## rutile SnO₂
HSE06 results
calculated smallest direct band-gap energy E_g,dir: 2.93 eV
density ρ: 6.94 g cm⁻³
formation energy with respect to competing phases: -458 meV/atom
experimental value: band gap = 3.6 eV (300 K, optical), density = 6950 kg/m³, or 6.95 g/cm³ (tetragonal, 293 K)

## NdOBr (space group P4/nmm), electrons
r2SCAN+SOC results
Seebeck coefficient (1e+18 cm⁻³ doping, 600 K): -765 uV/K
Seebeck coefficient (1e+19 cm⁻³ doping, 600 K): -567 uV/K
Seebeck coefficient (1e+20 cm⁻³ doping, 600 K): -369 uV/K
Seebeck coefficient (1e+21 cm⁻³ doping, 600 K): -182 uV/K

## Li₃Ag₂AuAt₆ (space group P31m, No. 157)
PET-MAD-S 1.6 (machine-learned potential) results
compression modulus: 19 GPa

## a-HfO₂ with an In₃Pt metal gate
r²SCAN results
remark: a learned potential made the glass
Φ_m,vac (separated metal slab): 3.956 eV
unrelaxed work of separation: 0.693 J m-2

## half-Heusler HfIrBi (space group F4̄3m, No. 216)
r2SCAN+rVV10 results
mean atomic volume: 21.8 Å^3/atom

## SiO₂(101̄0) [P3₂21]/WS₂(0001) [P6₃/mmc] interface
r2SCAN+rVV10 results
closest atomic contact across the interface: 2.45 Å

## B₈O (space group Cm, No. 8), CB electrons
r2SCAN+SOC results
(S²σ/τ)_max at room temperature: 11 ×10¹⁰ W/(m K² s)
(S²σ/τ)_max at T = 600 K: 25 ×10¹⁰ W/(m K² s)
(S²σ/τ)_max at T = 900 K: 35 ×10¹⁰ W/(m K² s)

## NbFeNi (space group Imma, No. 74)
r²SCAN results
remark: metallic, and in good metals electrons carry most of the heat
bulk-to-shear modulus ratio: 2.32
longitudinal sound velocity: 5.86 km s⁻¹
S-wave velocity V_S: 3.07 km s⁻¹
Debye velocity: 3.43 km s⁻¹
Debye characteristic temperature: 432 K
amorphous limit of the lattice thermal conductivity: 1.2 W/(m·K)

## AuCd-type MoPt, sheared by +2.4% between the [010] and [001] axes
GGA-PBEsol results
remark: without LO-TO splitting
ω_max(Γ): 228 cm^-1

## tetragonal double perovskite Ba₂HoTaO₆
r²SCAN results
phonon free energy F_ph(50 K): 51 meV/atom
phonon free energy F_ph(100 K): 48 meV/atom
phonon free energy F_ph(200 K): 33 meV/atom
phonon free energy F_ph(298 K): 10 meV/atom
phonon free energy F_ph(600 K): -101 meV/atom
phonon free energy F_ph(1000 K): -305 meV/atom

## AcSb (space group Fm-3m)
r2SCAN+rVV10 results
E_f: -1.50 eV per atom

## Tl₂US₂F₂ (space group C2/m, No. 12)
r2SCAN+rVV10 results
closest U–F contact distance: 2.10 Å
closest U–S contact distance: 2.70 Å
closest Tl–F contact distance: 2.80 Å

## Ni₈In₂Bi (space group P4/mmm, No. 123)
r²SCAN results
E_f: 0.04 eV per atom

## BaAu₂S₂ (space group I4₁/amd, No. 141)
r2SCAN+SOC results
conductivity-to-relaxation-time ratio (undoped, a direction, 900 K): 0.00022 ×10¹⁸ per Ω m s
σ_cc/τ at zero doping and T = 900 K: 0.00024 ×10¹⁸ per Ω m s

## PuO(PO4) (space group Pnma)
r2SCAN+U results
E_f: -2.73 eV per atom

## CaCo₂N₂ (space group P3̄m1, No. 164)
r²SCAN results
maximum local magnetic moment: 1.70 Bohr magnetons
magnetisation μ_0M: 0.00 T
absolute value of the spin polarization at E_F: 0.00 %
ferromagnetic stabilization energy relative to the lowest competing magnetic order: -157 meV per magnetic atom

## Al₂SnOCl₆ (space group P2₁/c, No. 14)
r2SCAN+rVV10 results
G-modulus: 6.0 GPa
modulus of elasticity: 15.6 GPa
Poisson's ratio σ: 0.29
density ρ: 2.58 g cm⁻³
B: 12.2 GPa
Ranganathan–Ostoja-Starzewski anisotropy index: 0.94

## LaBiCu₂O₂S₂ (space group P4mm, No. 99), vacancy on the oxygen sublattice (V(O))
HSE06 results
remark: further charges may be stable
trap level E_t − E_v (2+/0): 0.76 eV
trap depth E_c − E_t (2+/0): 0.66 eV

## SrCuO (space group P4/nmm)
r²SCAN results
E_f: -1.93 eV per atom

## MnC₆O₆N₂H₆S₂F₆ (space group P1̄, No. 2)
r2SCAN+U+rVV10 results
magnetic moment at the Mn site: 4.28 Bohr magnetons

## NbIr3 (space group Pm-3m), +2% uniaxial strain along [111]
GGA-PBEsol results
lowest optical phonon frequency at Γ (imaginary shown as negative): 127.6 cm^-1

## Ba2PdCu3Ge4 (space group P-4m2)
r²SCAN results
plasma energy: 4.66 eV
RMS Fermi velocity: 5.98 ×10⁵ m/s
resistivity–mean free path product (ρλ): 14.4 ×10⁻¹⁶ Ω m²
minimum plasma energy ħω_p: 2.25 eV
maximum plasma energy ħω_p: 5.48 eV
ρλ product along the best axis: 10.6 ×10⁻¹⁶ Ω m²

## C₁₂H₁₂FeO₆ (space group P2₁/c, No. 14)
r2SCAN+rVV10 results
m_h* along [101̄]: 0.52 m₀
hole effective mass along the b axis: 2.6 m₀
valence-band hole effective mass at an angle of 30° to the reciprocal axis c*: 44 m₀

## ScAlCO (space group P63mc)
r²SCAN results
formation energy relative to the convex hull: 0.0 meV/atom
E_coh: 6.45 eV per atom
density ρ: 3.58 g cm⁻³